crystal	symmetry	method	result	experimental value
alpha-Li2IrO3	C2/m	vdW-DF-cx	computed VBM–CBM gap 0.0 eV	band gap = 0.34 eV (optical conductivity onset)
CaCu3Zn2	P6/mmm	r2SCAN	optical reflectivity R at 450 nm 60 %; optical reflectivity R at 550 nm 73 %; optical reflectivity R at 633 nm 82 %; optical reflectivity R at 650 nm 82 %	-